Computed values

Q: What does r2SCAN give for Tl4RuF6 (R-3c)?
A: The shear modulus is 6 GPa and the Young's modulus is 16 GPa.

Task: estimate the r2SCAN result for Sr10Al4Si6O (Immm).
Answer: shear modulus 32.1 GPa, Young's modulus 77.4 GPa, Poisson ratio 0.21, density 3.26 g/cm³, hydrostatic bulk modulus 43.9 GPa and universal anisotropy index 0.07

Q: What does r2SCAN+U give for Ca8Ni15SiO24(O2)8 (Pm)?
A: The shear modulus is 39 GPa and the Young's modulus is 103 GPa.

Q: What does r2SCAN give for tetragonal samarium vanadate (I41/amd)?
A: The shear modulus is 47 GPa and the Young's modulus is 127 GPa.

Task: estimate the r2SCAN+U result for La2MgMoO6 (P-1).
Answer: shear modulus 65.5 GPa, Young's modulus 172 GPa, Poisson ratio 0.31, density 6.47 g/cm³, hydrostatic bulk modulus 149 GPa and universal anisotropy index 0.56

Task: estimate the r2SCAN result for Pd3SnO8 (P21/c).
Answer: shear modulus 95 GPa and Young's modulus 245 GPa

Task: estimate the r2SCAN result for Ba2HgTaO6 (Fm-3m).
Answer: shear modulus 25 GPa and Young's modulus 72 GPa

Q: What does r2SCAN give for PdPtP4 (P21/c)?
A: The shear modulus is 116 GPa and the Young's modulus is 283 GPa.

Q: What does r2SCAN+rVV10 give for CsGa3Te4 (Pbam)?
A: The shear modulus is 10 GPa and the Young's modulus is 26 GPa.

Q: What does r2SCAN+U give for MgInVO4 (P41)?
A: The shear modulus is 67.6 GPa, the Young's modulus is 178 GPa, the Poisson ratio is 0.31, the density is 5.13 g/cm³, the hydrostatic bulk modulus is 160 GPa and the universal anisotropy index is 0.30.

Task: estimate the r2SCAN result for alpha-cristobalite SiO2 (P41212).
Answer: shear modulus 42.6 GPa, Young's modulus 65.3 GPa, Poisson ratio -0.23, density 2.32 g/cm³, hydrostatic bulk modulus 14.5 GPa and universal anisotropy index 1.3
In the lab, it shows a shear modulus of 39.1 GPa (low cristobalite), a Young's modulus of 65.17 GPa (α-cristobalite, 298 K, isotropic aggregate average from single-crystal elastic constants), a Poisson's ratio of -0.16 (α-cristobalite, average over directions), a density of 2.26 g/cm³ (cristobalite, X-ray density, phase in fly ash sintered at 1200 C, X-ray diffraction) and a bulk modulus of 16.4 GPa (single crystal, Brillouin scattering).

Q: What does r2SCAN+U give for Al19CrO30 (P1)?
A: The shear modulus is 162 GPa and the Young's modulus is 401 GPa.

Q: What does r2SCAN give for LaSn6Ru3IrTe6 (R-3)?
A: The shear modulus is 57 GPa and the Young's modulus is 140 GPa.

Task: estimate the r2SCAN result for Ba4Pt2Ga3 (C2/m).
Answer: shear modulus 15.1 GPa, Young's modulus 39.3 GPa, Poisson ratio 0.31, density 7.04 g/cm³, hydrostatic bulk modulus 32.8 GPa and universal anisotropy index 0.78

Task: estimate the r2SCAN result for Hg2BeTe3 (Imm2).
Answer: shear modulus 19 GPa and Young's modulus 51 GPa

Q: What does r2SCAN give for Cs2KMg2F7 (I4/mmm)?
A: The shear modulus is 25 GPa and the Young's modulus is 63 GPa.